First-principles data

According to r2SCAN, Sc6Rh2Pd in No. 69 has a Vzz at the Rh nucleus of -2.49 ×10²¹ V/m², an electric field gradient asymmetry η at the rhodium nucleus of 0.18, a Vzz at the Pd nucleus of 0.57 ×10²¹ V/m², an electric field gradient asymmetry η at the palladium nucleus of 0.91, a modulus of the palladium nuclear quadrupole coupling e²Qq/h of 9.14 MHz and a frequency of the uppermost Pd NQR line of 2.45 MHz. At the r²SCAN with HSE06 band edges level, a vacancy on the Ca sublattice in Ca3SbBO3 in No. 194 (site 4f at 1/3 2/3 0.61, in the growth that favours it most) (remark: further charges may be stable) shows a formation energy in the -1 charge state with the Fermi level at the valence band maximum of 2.54 eV and a formation energy in the -2 charge state with the Fermi level at the valence band maximum of 3.66 eV. According to a hybrid's calculation of manganese's light (HSE06 ΔSCF on r²SCAN+U's structure, scaled to measurement), SrTa4O11 in No. 182 has an emission energy Eem of Mn²⁺ of 2.097 eV. According to HSE06, NbRuIrCo in No. 47 has a min. optical phonon freq. at Γ (imag. as negative) of 152.5 cm⁻¹. According to r²SCAN+U and HSE06, Mn3Fe4V6O24 in No. 2 has a low-frequency dielectric constant of 13.8. At the r2SCAN level, BaSrAg in C2/m shows a bulk modulus B0 of 16 GPa. At the r²SCAN+rVV10 level, RuBrCl2 in Ama2 shows an enthalpy of formation of -0.68 eV atom⁻¹. At the r²SCAN shifted to the HSE06 gap level, LaCuTa2O7Cl in No. 123 shows an ordinary refractive index at 589 nm of 2.19 and a refractive index at 589 nm for light polarized along c of 2.13. At the r²SCAN with HSE06 band edges level, Tb on Zn's site in Zn2GeSiP4 in I-4 (site 2c at 0 0.5 0.25) shows an unpaired electron count excluding 4f shells at charge +1 of 0.00 and an unpaired electron count excluding 4f shells at charge 0 of 1. According to r²SCAN+rVV10, Cs2LiTaSe4 in Fddd has an energy above the hull (EAH) of 3 meV/atom, an atomization energy per atom of 4.13 eV atom⁻¹, a theoretical density of 4.67 g/cm3 and a formation energy E_f calculated with spin–orbit coupling (SOC) of -1.335 eV atom⁻¹. According to LDA, a neutral Y vacancy in YAlSi2 in P-3m1 (32-atom cell, from the pure elements) (remark: doubtful: it includes the strain energy of another functional's geometry) has an E_form of 3.47 eV. According to r2SCAN, Ta2Nb5Pd in No. 139 has a minimum Nb–Nb interatomic distance of 2.83 Å, a shortest Nb–Pd distance of 2.83 Å and a shortest Ta–Nb distance of 2.83 Å. At the r²SCAN with HSE06 band edges level, a N substitutional on O in petedunnite (CaZnSi2O6) in No. 15 (site 8f at 0.15 0.02 0.01) shows an emission linewidth at room temperature for electron capture by the 0 charge state of 0.83 eV. According to r²SCAN+rVV10, amorphous Se-Ga-Ge (27 at.% Ga and 5 at.% Ge, balance Se) (remark: a learned potential made the glass; this method failed its lab check; its conductivities tend to be low) has an Allen-Feldman thermal conductivity at 100 K of 0.149 W/m·K, an Allen-Feldman thermal conductivity at 150 K of 0.161 W/m·K, an Allen-Feldman thermal conductivity at 200 K of 0.166 W/m·K, an Allen-Feldman thermal conductivity at 250 K of 0.168 W/m·K, an Allen-Feldman thermal conductivity at 400 K of 0.171 W/m·K and an Allen-Feldman thermal conductivity at 500 K of 0.172 W/m·K. According to r²SCAN+rVV10 with HSE06 band edges, an interstitial H atom in Ba2HfSe2S2 in No. 139 has a charge-state transition level (1+/0) referenced to the VBM of 1.40 eV and a charge-state transition level (1+/0) under the CBM of 0.01 eV. At the r2SCAN level, LaCuSi in No. 194 (-3% uniaxial strain along [11-20]) shows an average transverse strain of 0.961 %. At the HSE06 level, a F substitutional on O complexed with a Li substitutional on Be in wurtzite beryllium monoxide in No. 186 shows a metastable charge-state transition level (0/1−) referenced to the VBM of 9.05 eV, a metastable charge-state transition level (0/1−) under the CBM of 0.53 eV, a metastable charge-state transition level (1−/2−) referenced to the VBM of 8.05 eV and a metastable charge-state transition level (1−/2−) under the CBM of 1.53 eV. According to PBEsol, Nb2MoIr3Co6 in Pmmm (+1.2% biaxial strain in the (001) plane) has a lattice parameter a of 3.732 Å, a b lattice parameter of 3.739 Å, a c-axis lattice parameter of 10.94 Å, a theoretical density of 13.19 g/cm3, a mean distance to the closest neighbouring atom of 2.575 Å and a minimum first-shell coordination distance d_min of Nb of 2.525 Å. According to r2SCAN, TbNiGa4 in No. 63 has a reflectivity at 450 nm of 60 %, a reflectivity at 550 nm of 59 %, a reflectivity at 633 nm of 61 % and a reflectivity at 650 nm of 61 %. According to r2SCAN, YZrNi2 in No. 11 has a stiffness matrix element C46 of -0.9 GPa. According to LDA, Pb2ZnTe3 in No. 71 (remark: doubtful: it includes the strain energy of another functional's geometry) has an enthalpy of formation of -0.23 eV atom⁻¹. At the r²SCAN with spin–orbit coupling level, C25H28O4 in No. 1 shows a valence-band spin splitting of 0.00 meV and a spin splitting of the conduction band of 0.00 meV. According to r²SCAN+rVV10 with HSE06 band edges, Pm-3m CsPbBr3 (110) with a Fm-3m Li2Se (110) overlayer has an Ev(film) - Ev(substrate) of -0.62 eV. At the r2SCAN level, Nb12Pt3In in No. 47 shows a volume-normalized absorption cross section of a small nanosphere in water (400–700 nm) of 10 μm²/μm³ and a volume-normalized absorption cross section of a small nanosphere in water (700–1350 nm) of 2.9 μm²/μm³.